Simulation summary

DFT-HSE06 run on rocksalt KBr finished: computed direct band gap = 5.68 eV, computed band gap with SOC = 5.51 eV, computed minimum direct band gap with spin-orbit coupling = 5.51 eV; vs expt.: band gap 7.4 eV, band gap 7.4 eV
SevenNet-0 (machine-learned potential) run on NbRu2Fe in P4/mmm finished: C44 = 58.03 GPa, ν (Hill average) = 0.426, polycrystalline longitudinal sound velocity = 4.795 km/s, aggregate shear-wave velocity VS = 1.717 km/s, Debye temperature (elastic) = 238.2 K
DFT-r2SCAN run on Na4CdP2 in R-3m finished: mass per unit volume = 2.40 g cm⁻³, E_compound − E_competing phases = 1 meV atom⁻¹, E_coh = 2.20 eV atom⁻¹
r2SCAN+D3(BJ)-ATM run on FrRbTiCl6 in F-43m (remark: doubtful) finished: effective mass of electrons = 2.80 m0
DFT-r2SCAN run on MgZn2Ga in P4/mmm (remark: metallic, and in good metals electrons carry most of the heat) finished: ratio of bulk modulus to shear modulus = 2.62, compressional wave velocity = 4.23 km/s, shear sound velocity = 2.13 km/s, average sound velocity = 2.39 km/s, Debye characteristic temperature = 281 K, minimum lattice thermal conductivity = 0.74 W/(m·K)
r2SCAN+rVV10 run on Ba2IBrF2 in P4mm finished: average partial charge on barium by Bader partitioning = 1.63 e, average partial charge on iodine by Bader partitioning = -0.74 e, average partial charge on bromine by Bader partitioning = -0.79 e, average partial charge on fluorine by Bader partitioning = -0.86 e
DFT-r2SCAN run on Ca2Bi2O2S3 in C2/m, at 300 K finished: phonon thermal conductivity along the a axis = 1.5 W/(m·K), phonon thermal conductivity along b = 3.1 W/(m·K), c-axis phonon thermal conductivity kph = 1.4 W/(m·K)
DFT-PBEsol run on Mg4Ta2WAu5 in P4/mmm finished: mass per unit volume = 13.08 g cm⁻³, E_compound − E_competing phases = 45 meV atom⁻¹, electronic DOS g(EF) = 0.40 per eV per atom
r2SCAN+rVV10 run on a-As–Sb–Te (33 at.% As, 32 at.% Sb and 35 at.% Te) (remark: a learned potential made the glass; its conductivities tend to be high) finished: Cahill–Pohl κ_min at room temperature = 0.27 W/(m·K), Cahill-Pohl lower limit to the thermal conductivity at high T = 0.28 W/(m·K), longitudinal acoustic (LA) sound velocity vLA = 2.38 km/s, transverse sound speed cT = 1.29 km/s
SOGGA11 run on SrTlO6I in P312, [1-100] axis strained uniaxially by -1% finished: volume = 16.7 Å^3/atom
DFT-r2SCAN run on Y4GaS3 in I4/mmm finished: ρλ product along the least favorable axis = 34.1 ×10⁻¹⁶ Ω m²
DFT-HSE06 run on Cu2ZnSiTeS3 in Cm, phosphorus on the silicon site finished: transition level ε(1+/0) measured from the VBM = 1.02 eV, transition level ε(1+/0) measured down from the CBM = 0.82 eV, transition level ε(0/1-) measured from the VBM = 1.10 eV, transition level ε(0/1-) measured down from the CBM = 0.75 eV